Calculated properties

AlB2-type NbB2 (space group P6/mmm), +2% uniaxial strain along [11-20], other dimensions held by GGA-PBE → D(E) averaged from about 0.2 eV below to about 0.2 eV above EF 0.337 states/eV per atom, ⟨vF⟩ 8.152 10⁵ m/s
Co3NiSi4 (space group R3, #146), +3% (0001) biaxial strain, out-of-plane dimension fixed by WC → D(E) averaged from about 0.2 eV below to about 0.2 eV above EF 0.411 states/eV per atom, E_strain 30.59 meV atom⁻¹, mean in-plane normal stress in the tension-positive convention 13.99 GPa
nickeline (nickel monoarsenide) by LDA (VWN) → D(E) averaged from about 0.2 eV below to about 0.2 eV above EF 0.556 states/eV per atom, ⟨vF⟩ 5.768 10⁵ m/s
D022 vanadium trialuminide (space group I4/mmm, #139) by GGA-PBEsol → D(E) averaged from about 0.2 eV below to about 0.2 eV above EF 0.205 states/eV per atom, ⟨vF⟩ 2.163 10⁵ m/s
Li2PtIn (space group F-43m, #216) by GGA-PBEsol → D(E) averaged from about 0.2 eV below to about 0.2 eV above EF 0.353 states/eV per atom, ⟨vF⟩ 8.804 10⁵ m/s, arithmetic mean of the Voigt and Reuss shear moduli 24.34 GPa, E_Hill 66.43 GPa, second-order elastic constant C11 92.54 GPa, second-order elastic constant C12 76.27 GPa
NbH2 (niobium dihydride) (space group Fm-3m, #225), cell parameters taken from VH2 by revPBE → D(E) averaged from about 0.2 eV below to about 0.2 eV above EF 0.255 states/eV per atom, ⟨vF⟩ 6.595 10⁵ m/s
hcp magnesium metal (space group P63/mmc, #194), +1.5% (0001) biaxial strain, out-of-plane dimension fixed by GGA-PBE → D(E) averaged from about 0.2 eV below to about 0.2 eV above EF 0.433 states/eV per atom, ⟨vF⟩ 9.518 10⁵ m/s, Drude ħω_p (rms average over x, y and z) 7.839 eV, in-plane Drude plasma frequency 7.656 eV, free-carrier plasma energy in the c direction 8.193 eV, direction-averaged ρλ 9.519 10⁻¹⁶ Ω m²
Pd2Si (dipalladium silicide) (space group Fm-3m, #225) by r²SCAN → D(E) averaged from about 0.2 eV below to about 0.2 eV above EF 0.476 states/eV per atom, ⟨vF⟩ 6.829 10⁵ m/s
AlB2-type vanadium diboride (space group P6/mmm, #191) by PW91 → D(E) averaged from about 0.2 eV below to about 0.2 eV above EF 0.398 states/eV per atom, ⟨vF⟩ 4.954 10⁵ m/s
fcc iridium (space group Fm-3m, #225) by GGA-PBE → D(E) averaged from about 0.2 eV below to about 0.2 eV above EF 0.898 states/eV per atom, ⟨vF⟩ 8.000 10⁵ m/s, Drude ħω_p (rms average over x, y and z) 10.73 eV, direction-averaged ρλ 3.678 10⁻¹⁶ Ω m² [experiment: Ir (Fm-3m): product of resistivity and mean free path = 3.8 10⁻¹⁶ Ω m² (film, 295 K, by Fuchs' model, Fuchs-Sondheimer fit of resistivity against thickness)]
OsSe2 (osmium diselenide) (space group P42/mnm, #136) by LDA → D(E) averaged from about 0.2 eV below to about 0.2 eV above EF 0.357 states/eV per atom
rutile-type rhodium(IV) oxide, -4.5% (110) biaxial strain, out-of-plane dimension fixed by PBEsol+SOC → D(E) averaged from about 0.2 eV below to about 0.2 eV above EF 0.512 states/eV per atom